DFT results

1. Na$_3$Np$_2$HfS$_6$ in No. 12: r2SCAN meta-GGA volume 22.3 Å³ per atom
2. CoInF$_5$ in No. 15: r²SCAN+U Neel temperature 3.7 K, mean field temperature 24 K, Curie Weiss temperature -27 K
3. Al$_5$P$_2$AsBi$_2$ in No. 119: HISS elastic constant C13 51.65 GPa, elastic constant C33 106.7 GPa, elastic constant C44 49.68 GPa, Poisson's ratio (Hill average) 0.260, longitudinal speed of sound in a polycrystal 5.210 km/s, transverse speed of sound in a polycrystal 2.969 km/s
4. ordered ZnSn$_{0.5}$Ge$_{0.5}$P$_2$ in No. 82, +1.2% shear, axes [100] and [001]: DFT (PBEsol) lowest optical phonon at the zone centre (negative if imaginary) 85.64 cm⁻¹
5. TlGaF$_6$ in No. 148: r2SCAN meta-GGA density 6.072 g/cm³, lattice constant a 5.088 Å, lattice constant c 14.20 Å, mean distance from the Tl site to its 6 nearest neighbours 2.175 Å
6. EuAgMo$_2$O$_8$ in No. 82: r2SCAN meta-GGA energy of formation -2.20 eV per atom
7. CaMg$_2$(CO$_3$)$_3$ in No. 9, (111)-oriented surface: r2SCAN meta-GGA surface energy 0.70 J/m²
8. CdMnBr$_4$ in No. 166: r²SCAN+U+rVV10 gap slope with pressure 30.2 meV/GPa, calculated gap slope with log volume -0.59 eV, calculated least direct gap slope with log volume -0.59 eV, log moment slope with log volume 0.00, hydrostatic bulk modulus 19.6 GPa
9. CsK$_2$TlBr$_6$ in No. 146: HSE06 hybrid DFT calculated band gap 2.92 eV
10. Nb$_2$S in No. 129: anisotropic Eliashberg theory in r²SCAN superconducting temperature by anisotropic Eliashberg theory in r2SCAN, with any correction for spin-orbit coupling 11.0 K
11. ZnIn$_3$AsTe$_4$ in No. 1: HSE06 with spin–orbit coupling undoped conductivity over relaxation time (best conducting, 600 K) 2.6e-05 ×10¹⁸ per Ω m s, undoped conductivity over relaxation time (best conducting, 900 K) 0.0024 ×10¹⁸ per Ω m s, undoped conductivity over relaxation time (second, 600 K) 2.6e-05 ×10¹⁸ per Ω m s, undoped conductivity over relaxation time (second, 900 K) 0.0024 ×10¹⁸ per Ω m s, undoped conductivity over relaxation time (third, 600 K) 2.4e-05 ×10¹⁸ per Ω m s, undoped conductivity over relaxation time (third, 900 K) 0.0021 ×10¹⁸ per Ω m s
12. double perovskite LiLa$_2$OsO$_6$: r2SCAN meta-GGA largest spin moment within a sphere 1.33 μB, best other order less best altermagnet -2.3 meV per magnetic atom [observed: ordered moment = 1.81 μB (for Os, at 3.5 K, by neutron diffraction, on a powder)]
13. TiIr2Ga in I4/mmm, -2% uniaxial strain along [001]: HSE12s calculated band gap 0.00 eV
14. Ca$_2$CdI$_6$ in No. 12, nanosheet, 3L: HISS calculated band gap 4.06 eV
15. Yb$_3$Pd$_4$Ge$_4$ in No. 71: r2SCAN meta-GGA density 10.1 g/cm³
16. AgMnO$_3$ in No. 204: r2SCAN meta-GGA mean spins with what they induce (Mn) 3.36 μB
17. Y$_2$Rh$_2$Ag in No. 127: r2SCAN meta-GGA elastic constant (C11) 140 GPa, elastic constant (C12) 91.3 GPa, elastic constant (C13) 90.6 GPa, elastic constant (C33) 131 GPa, elastic constant (C44) 38.6 GPa, elastic constant (C66) 35.2 GPa
18. Ca$_6$PtBi$_2$ in No. 189: r²SCAN+rVV10 states at Fermi level with spin-orbit coupling 0.51 per eV per atom
19. C$_6$H$_4$F$_8$N$_2$O$_6$ in No. 2, +1.6% equibiaxial strain in (100): HSE06+D3 lattice constant a 5.005 Å, lattice constant b 6.428 Å, lattice constant c 9.162 Å, density 2.036 g/cm³, mean distance to the nearest neighbour 1.260 Å, shortest distance from O to its first shell of neighbours 1.199 Å
20. C$_4$H$_6$N$_2$O$_3$ in No. 19: r²SCAN+rVV10 energy above hull 396 meV/atom, cohesive energy 4.49 eV/atom, density 1.64 g/cm³
21. AlSiO$_3$ in No. 162: r2SCAN meta-GGA nearest neighbours (Si–O) 1.66 Å, nearest neighbours (Al–O) 1.89 Å
22. Sc$_6$InAl$_5$ in No. 71: r2SCAN meta-GGA energy of formation -0.47 eV per atom
23. Ti$_2$NbC$_2$ in No. 15: r2SCAN meta-GGA bulk modulus 194 GPa
24. Cd$_2$AuGaSe$_4$ in No. 121: r2SCAN meta-GGA volume 26.7 Å³ per atom